DFT-HSE06 predicts that NH$_{4}$FePO$_{4}$·H$_{2}$O [No. 7] has a calculated E$_{gap}$ of 4.06 eV. DFT-r2SCAN gives Ti6AlSn [Pmm2] a calculated E$_{gap}$ of 0.00 eV. DFT (LDA) gives Ni₃AgN [Pm3̄m, cubic] (under biaxial strain of +3% in the (001) plane) a calculated E$_{gap}$ of 0.00 eV. DFT-HSE06 predicts that TiNb$_{2}$Mo$_{3}$ [No. 35] (biaxial ε$_{∥}$ = +2.4%, (100) plane) has a calculated E$_{gap}$ of 0.00 eV. evGW0@r2SCAN predicts that ordered Mg$_{0.2}$Cd$_{0.8}$Se [No. 82] has a calculated E$_{gap}$ of 2.15 eV. DFT-HSE06 gives ordered Rb$_{0.5}$K$_{0.5}$C [No. 62] a calculated E$_{gap}$ of 5.03 eV. DFT-HSE06 predicts that RbKNaTiOF$_{5}$ [No. 44] has a calculated E$_{gap}$ of 6.07 eV. r2SCAN+D3(BJ)-ATM predicts that ordered BaZn$_{0.5}$Cd$_{1.5}$O$_{3}$ [No. 5] has a calculated E$_{gap}$ of 1.05 eV. DFT-r2SCAN gives KLiMgS$_{2}$ [No. 12] a calculated E$_{gap}$ of 3.60 eV. DFT-HSE06 gives CaGa$_{4}$O$_{7}$ [No. 15] (applied [100]–[010] shear of +4.5%) (remark: doubtful: the cell may not be fully relaxed) a calculated E$_{gap}$ of 4.43 eV. DFT-HSE06 predicts that YZn$_{3}$As$_{3}$ [No. 194] has a calculated E$_{gap}$ of 0.70 eV. DFT-HSE06 gives BaSiO3 [P212121] (-3.6% biaxial strain in the (100) plane) a calculated E$_{gap}$ of 6.53 eV. RS-DDH predicts that AuIrS2 [R-3m] (-1% uniaxial strain along [0001]) has a calculated E$_{gap}$ of 1.72 eV. DFT-HSE06 predicts that Ca$_{3}$Ti$_{2}$O$_{7}$ [No. 60] has a calculated E$_{gap}$ of 4.14 eV. Experimentally, Ca3Ti2O7 (Cmc21) has a band gap of 3.94 eV (single crystal, 300 K, optical absorption). r2SCAN+rVV10 predicts that Bi$_{4}$Si$_{3}$Se$_{12}$ [No. 220] has a calculated E$_{gap}$ of 1.38 eV. DFT-HSE06 predicts that Sb$_{3}$PoO$_{9}$ [No. 63] has a calculated E$_{gap}$ of 1.71 eV.